{"compound": "PbTh2O2", "space_group": "I4/mmm", "method": "DFT-r2SCAN", "mass density [g/cm³]": 11.06, "energy relative to competing phases [meV atom⁻¹]": 6, "cohesive energy [eV per atom]": 6.78, "electronic density of states at the Fermi level N(EF) [per eV per atom]": 0.12}
{"compound": "AcF3", "space_group": "No. 194", "experiment": "AcF3 (P-3c1): density = 7.88 g/cm³ (printed as specific gravity)", "method": "r²SCAN+rVV10", "mass density [g/cm³]": 7.88, "energy relative to competing phases [meV atom⁻¹]": 13, "cohesive energy [eV per atom]": 6.24}
{"compound": "BiAl2Te2", "space_group": "No. 166", "method": "r²SCAN+D4", "mass density [g/cm³]": 5.13}
{"compound": "Ag3FeO4", "space_group": "No. 12", "method": "r²SCAN+U", "mass density [g/cm³]": 7.17}
{"compound": "Nb2Si2CN", "space_group": "No. 99", "method": "DFT-PBEsol", "mass density [g/cm³]": 6.502, "average distance from each atom to its closest neighbor [angstrom]": 2.053, "lattice parameter along the a axis [angstrom]": 3.136, "lattice parameter c [angstrom]": 6.960, "mean radius of the first coordination shell around the silicon site [angstrom]": 1.962}
{"compound": "cubic Sc2O3", "experiment": "density = 3.864 g/cm³ (body-centred cubic), cohesive energy = 7.03 eV per atom (with the zero-point motion left in, extrapolated to 0 K, from enthalpies of formation and atomisation)", "method": "DFT-r2SCAN", "mass density [g/cm³]": 3.85, "energy relative to competing phases [meV atom⁻¹]": -898, "cohesive energy [eV per atom]": 7.17}
{"compound": "Ba2BC2N2(CN)", "space_group": "No. 8", "method": "DFT-r2SCAN", "mass density [g/cm³]": 3.60, "cohesive energy [eV per atom]": 5.74}
{"compound": "LaMgAg2", "space_group": "No. 225", "method": "DFT-r2SCAN", "mass density [g/cm³]": 6.65, "energy relative to competing phases [meV atom⁻¹]": 24, "cohesive energy [eV per atom]": 3.10, "electronic density of states at the Fermi level N(EF) [per eV per atom]": 1.10}
{"compound": "CdBr2·H2O", "space_group": "Pnma", "method": "r²SCAN+rVV10", "mass density [g/cm³]": 4.31, "energy relative to competing phases [meV atom⁻¹]": 30, "cohesive energy [eV per atom]": 3.00}
{"compound": "Eu4PdPt3", "space_group": "Pm", "method": "DFT-r2SCAN", "mass density [g/cm³]": 11.07, "energy relative to competing phases [meV atom⁻¹]": 11, "cohesive energy [eV per atom]": 4.69, "electronic density of states at the Fermi level N(EF) [per eV per atom]": 1.23}
{"compound": "YO(OH)", "space_group": "No. 36", "method": "r²SCAN+rVV10", "mass density [g/cm³]": 3.95, "energy relative to competing phases [meV atom⁻¹]": 59, "cohesive energy [eV per atom]": 5.95}
{"compound": "L21 Pd2ZrAl", "method": "DFT-r2SCAN", "mass density [g/cm³]": 8.30, "energy relative to competing phases [meV atom⁻¹]": 27, "cohesive energy [eV per atom]": 5.20, "electronic density of states at the Fermi level N(EF) [per eV per atom]": 0.64}
{"compound": "ScYN2", "space_group": "No. 160", "method": "DFT-PBEsol", "mass density [g/cm³]": 4.205, "average distance from each atom to its closest neighbor [angstrom]": 2.128, "lattice parameter along the a axis [angstrom]": 3.561, "lattice parameter c [angstrom]": 17.46, "average nearest-neighbor distance at the 4-coordinate Y site [angstrom]": 2.230}
{"compound": "Ge2SeS", "space_group": "No. 11", "method": "vdW-DF3-opt2", "mass density [g/cm³]": 4.83, "energy relative to competing phases [meV atom⁻¹]": 11}
{"compound": "KTlPb2S3", "space_group": "No. 12", "method": "r²SCAN+rVV10", "mass density [g/cm³]": 5.74, "cohesive energy [eV per atom]": 3.39}
{"compound": "SnSi3", "space_group": "No. 156", "method": "DFT-PBEsol", "mass density [g/cm³]": 3.622, "average distance from each atom to its closest neighbor [angstrom]": 2.433, "lattice parameter along the a axis [angstrom]": 4.015, "lattice parameter c [angstrom]": 13.33, "average nearest-neighbor distance at the 4-coordinate Sn site [angstrom]": 2.540}
{"compound": "LaGaN2", "space_group": "No. 14", "method": "DFT-PBE", "mass density [g/cm³]": 6.35, "cohesive energy [eV per atom]": 5.14}
{"compound": "NbI2Cl", "space_group": "No. 12", "method": "r²SCAN+D4", "mass density [g/cm³]": 5.00, "energy relative to competing phases [meV atom⁻¹]": 47}
{"compound": "CuIn5Se8", "space_group": "No. 111", "method": "r²SCAN+rVV10", "mass density [g/cm³]": 5.48, "energy relative to competing phases [meV atom⁻¹]": 1, "cohesive energy [eV per atom]": 3.42}
{"compound": "AlWO4", "space_group": "No. 47", "experiment": "AlWO4 (C2/m): density = 7.69 g/cm³ (single crystal)", "method": "DFT-r2SCAN", "mass density [g/cm³]": 7.46, "energy relative to competing phases [meV atom⁻¹]": 241, "cohesive energy [eV per atom]": 6.29, "electronic density of states at the Fermi level N(EF) [per eV per atom]": 0.16}
{"compound": "Na3IrH6", "space_group": "No. 14", "method": "DFT-r2SCAN", "mass density [g/cm³]": 4.18, "energy relative to competing phases [meV atom⁻¹]": 24, "cohesive energy [eV per atom]": 2.88}
{"compound": "As4OS3·H2O", "space_group": "No. 1", "method": "r²SCAN+D4", "mass density [g/cm³]": 3.26, "energy relative to competing phases [meV atom⁻¹]": 45}
{"compound": "Ba2AuO3", "space_group": "No. 12", "method": "DFT-r2SCAN", "mass density [g/cm³]": 7.67, "energy relative to competing phases [meV atom⁻¹]": 24, "cohesive energy [eV per atom]": 4.74}
{"compound": "Lu3Y(BO3)4", "space_group": "No. 160", "method": "DFT-r2SCAN", "mass density [g/cm³]": 6.61, "energy relative to competing phases [meV atom⁻¹]": 231, "cohesive energy [eV per atom]": 6.91}